DFT results

[LDA] Si3C5 [P-43m, No. 215]: G_VRH = 227.0 GPa, Hill Young's modulus EH = 527.2 GPa, highest Γ-point phonon frequency of the simulation cell = 907.8 cm^-1, mixing energy relative to Si and C in the Fd-3m structure = 146.9 meV per atom, polycrystalline Poisson's ratio ν (Hill average) = 0.161, estimated Vickers hardness (empirical correlation) = 34.28 GPa
[PET-OMAD-S+D3(BJ) (machine-learned potential)] Ga2AlP3 [I-4m2, No. 119]: G_VRH = 43.93 GPa, Hill Young's modulus EH = 112.5 GPa, C11 = 153.5 GPa, C12 = 36.09 GPa, C13 = 65.82 GPa, C33 = 124.2 GPa
[PET-OMAD-S (machine-learned potential)] ordered In0.5Sc0.5N [P-4m2, No. 115]: G_VRH = 43.14 GPa, Hill Young's modulus EH = 117.1 GPa, C11 = 219.2 GPa, C12 = 75.52 GPa, C13 = 116.2 GPa, C33 = 173.9 GPa
[LDA] rock-salt TlCl [Fm-3m]: G_VRH = 8.62 GPa, Hill Young's modulus EH = 23.62 GPa, C11 = 68.82 GPa, C12 = 10.96 GPa, C44 = 2.61 GPa [observed: TlCl (Pm-3m): shear modulus 9.2 GPa, Young's modulus 25 GPa]
[GGA-PBEsol] zinc-blende CdS [F-43m]: G_VRH = 17.50 GPa, Hill Young's modulus EH = 47.91 GPa, C11 = 73.89 GPa, C12 = 54.64 GPa, C44 = 26.08 GPa [observed: CdS (hexagonal, P63mc): shear modulus 15 GPa (polycrystal, 293 K), Young's modulus 42 GPa (293 K, polycrystal average from single-crystal data)]
[GGA-PBEsol] CdZnS2 [R3m]: G_VRH = 23.53 GPa, Hill Young's modulus EH = 63.31 GPa, C11 = 102.2 GPa, C12 = 49.27 GPa, C13 = 47.10 GPa
[PET-OMAD-S (machine-learned potential)] trititanium aluminide [P63/mmc, No. 194], at a pressure of 3 GPa: G_VRH = 44.29 GPa, Hill Young's modulus EH = 118.0 GPa, C11 = 168.6 GPa, C12 = 110.6 GPa, C13 = 74.21 GPa, C33 = 203.0 GPa [observed: Ti3Al (P63/mmc) at ambient pressure: shear modulus 59 GPa, C11 183.2 GPa (single crystal, rectangular parallelepiped resonance), C12 87.8 GPa, C13 62.6 GPa (single crystal, rectangular parallelepiped resonance), C33 218.7 GPa; Ti3Al (α2, P63/mmc) at ambient pressure: Young's modulus 145 GPa]
[GGA-PBEsol] rock-salt barium sulfide: G_VRH = 26.01 GPa, Hill Young's modulus EH = 65.80 GPa, C11 = 104.7 GPa, C12 = 17.67 GPa, C44 = 18.19 GPa
[SevenNet-0 (machine-learned potential)] ZrNbMn [Imma, No. 74] (remark: doubtful: it relaxed to a cell whose proportions differ from the given one's by over 8%): G_VRH = 26.52 GPa, Hill Young's modulus EH = 75.48 GPa
[BLYP] delafossite copper scandium oxide [R-3m, No. 166]: G_VRH = 45.34 GPa, Hill Young's modulus EH = 121.3 GPa, C11 = 192.7 GPa, C12 = 59.67 GPa, C13 = 82.15 GPa
[GGA-PBEsol] BeZnSeTe [R3m]: G_VRH = 34.45 GPa, Hill Young's modulus EH = 87.50 GPa, C11 = 114.9 GPa, C12 = 39.44 GPa, C13 = 33.64 GPa
[PET-OMAD-S (machine-learned potential)] hexagonal titanium diboride: G_VRH = 248.4 GPa, Hill Young's modulus EH = 555.1 GPa, C11 = 635.3 GPa, C12 = 61.73 GPa, C13 = 90.30 GPa, C33 = 443.8 GPa [observed: shear modulus 262.6 GPa (single crystal, 300 K, rectangular parallelepiped resonance), Young's modulus 540 GPa (C32 hexagonal), C11 690 GPa (hexagonal, single crystal, 298 K), C12 48 GPa (single crystal, dynamic resonance), C13 98.4 GPa (single crystal, 300 K, rectangular parallelepiped resonance), C33 458.1 GPa (single crystal, 300 K)]
[PET-OMat-S (machine-learned potential)] TaTiAl2 [P4/mmm, No. 123], 1/1 superlattice: G_VRH = 68.91 GPa, Hill Young's modulus EH = 175.4 GPa, C11 = 262.6 GPa, C12 = 42.11 GPa, C13 = 97.31 GPa, C33 = 167.8 GPa
[LDA] ordered Sc0.5Al0.5N [R-3m, No. 166]: G_VRH = 171.6 GPa, Hill Young's modulus EH = 417.9 GPa, C11 = 502.1 GPa, C12 = 134.1 GPa, C13 = 102.8 GPa
[AM05] cesium auride [Pm-3m, No. 221]: G_VRH = 9.19 GPa, Hill Young's modulus EH = 22.51 GPa, C11 = 20.73 GPa, C12 = 10.02 GPa, C44 = 13.20 GPa
[MACE-MPA-0 (machine-learned potential)] HfCoNi2Si4 [Pm, No. 6]: G_VRH = 55.38 GPa, Hill Young's modulus EH = 146.9 GPa, polycrystalline Poisson's ratio ν (Hill average) = 0.326, polycrystalline P-wave velocity = 5.405 km/s, polycrystalline shear wave velocity = 2.745 km/s, θD from the mean sound velocity = 387.6 K
[MACE-MPA-0+D3(BJ) (machine-learned potential)] ordered In0.625Ga0.375Te [P3m1, No. 156]: G_VRH = 13.40 GPa, Hill Young's modulus EH = 33.17 GPa, C11 = 54.92 GPa, C12 = 21.14 GPa, C13 = 8.15 GPa, C33 = 24.87 GPa
[GGA-PBEsol] RbO3Cl [R3m, No. 160]: G_VRH = 9.87 GPa, Hill Young's modulus EH = 24.73 GPa, C11 = 39.39 GPa, C12 = 12.98 GPa, C13 = 12.20 GPa
[GGA-PBEsol] CaAl2Si2-type BaCd2As2 [P-3m1]: G_VRH = 28.34 GPa, Hill Young's modulus EH = 71.86 GPa, C11 = 99.14 GPa, C12 = 31.06 GPa, C13 = 29.88 GPa
[GGA-PBEsol] rock-salt rubidium hydride [Fm-3m, No. 225]: G_VRH = 9.11 GPa, Hill Young's modulus EH = 21.97 GPa, C11 = 28.14 GPa, C12 = 4.57 GPa, C44 = 7.67 GPa
[PET-OMAD-S (machine-learned potential)] ThCr2Si2-type SrCo2Si2 [I4/mmm, No. 139]: G_VRH = 69.50 GPa, Hill Young's modulus EH = 165.0 GPa, C11 = 209.7 GPa, C12 = 62.33 GPa, C13 = 56.76 GPa, C33 = 90.10 GPa
[GGA-PBEsol] Si2CSn [Fmm2]: G_VRH = 52.24 GPa, Hill Young's modulus EH = 133.4 GPa, polycrystalline Poisson's ratio ν (Hill average) = 0.277, polycrystalline P-wave velocity = 6.359 km/s, polycrystalline shear wave velocity = 3.534 km/s, θD from the mean sound velocity = 442.7 K
[GGA-PBEsol] K2Te [Fm-3m]: G_VRH = 6.97 GPa, Hill Young's modulus EH = 17.98 GPa, C11 = 24.07 GPa, C12 = 9.40 GPa, C44 = 6.73 GPa
[GGA-PBEsol] CaPb3 [Pm-3m, No. 221]: G_VRH = 18.88 GPa, Hill Young's modulus EH = 49.51 GPa, C11 = 62.10 GPa, C12 = 34.47 GPa, C44 = 23.28 GPa, polycrystalline Poisson's ratio ν (Hill average) = 0.311
[MACE-MPA-0 (machine-learned potential)] rock-salt LuS [Fm-3m]: G_VRH = 47.78 GPa, Hill Young's modulus EH = 124.4 GPa, C11 = 247.0 GPa, C12 = 33.25 GPa, C44 = 25.96 GPa, polycrystalline Poisson's ratio ν (Hill average) = 0.302
[EAM (force field)] AgCuTi [P3m1, No. 156]: G_VRH = 34.17 GPa, Hill Young's modulus EH = 92.87 GPa, C11 = 170.1 GPa, C12 = 86.18 GPa, C13 = 71.92 GPa, C33 = 188.8 GPa
[GGA-PBEsol] KLiS [P4/nmm]: G_VRH = 19.12 GPa, Hill Young's modulus EH = 47.45 GPa, C11 = 61.88 GPa, C12 = 12.31 GPa, C13 = 20.37 GPa, C33 = 45.75 GPa
[GGA-PBEsol] ordered Cd0.5Mg0.5Se [P3m1, No. 156]: G_VRH = 14.42 GPa, Hill Young's modulus EH = 39.45 GPa, C11 = 70.74 GPa, C12 = 42.86 GPa, C13 = 36.22 GPa
[PET-OMAD-S (machine-learned potential)] BaSr2Al3Ge3H3 [R3]: G_VRH = 36.11 GPa, Hill Young's modulus EH = 87.10 GPa, highest Γ-point phonon frequency of the simulation cell = 1211 cm^-1, enthalpy of mixing ΔH_mix from the P3m1 end members BaAlGeH and SrAlGeH = 2.070 meV per atom, polycrystalline Poisson's ratio ν (Hill average) = 0.206, polycrystalline P-wave velocity = 4.721 km/s
[LDA] zinc telluride [F-43m, No. 216]: G_VRH = 26.29 GPa, Hill Young's modulus EH = 68.11 GPa, C11 = 78.32 GPa, C12 = 44.13 GPa, C44 = 35.07 GPa, highest Γ-point phonon frequency of the simulation cell = 189.7 cm^-1 [observed: shear modulus 23 GPa (polycrystal, 298 K), Young's modulus 61.3 GPa (bulk sample, nanoindentation), C11 71.3 GPa (cubic), C12 40.9 GPa (cubic), C44 30.8 GPa (cubic)]
[GGA-PBEsol] cubic indium phosphide [F-43m, No. 216]: G_VRH = 32.27 GPa, Hill Young's modulus EH = 83.40 GPa, C11 = 94.68 GPa, C12 = 53.01 GPa, C44 = 43.28 GPa [observed: shear modulus 36.5 GPa (zincblende, isotropic polycrystal average), Young's modulus 89 GPa, C11 101.1 GPa (298 K), C12 56.1 GPa, C44 46 GPa]
[LDA] delafossite CuGaO2 [R-3m]: G_VRH = 64.96 GPa, Hill Young's modulus EH = 175.4 GPa, C11 = 276.4 GPa, C12 = 102.7 GPa, C13 = 136.0 GPa